Simulation summary

- L12 AlCu3 (space group Pm-3m): SCAN cell volume per atom 11.8 Å³ per atom
- antifluorite K2O: hybrid DFT (HSE06) cell volume per atom 21.8 Å³ per atom; vs experimental value: volume 22.22 Å³/atom (diffraction)
- c-BN, at 8 gigapascals: r2SCAN+D3(BJ) cell volume per atom 5.7 Å³ per atom; vs experimental value: BN (F-43m) at ambient pressure: volume 5.91 Å³/atom (diffraction)
- rhombohedral AgBiSe2: DFT (r2SCAN) cell volume per atom 24.9 Å³ per atom; vs experimental value: volume 24.77 Å³/atom (diffraction)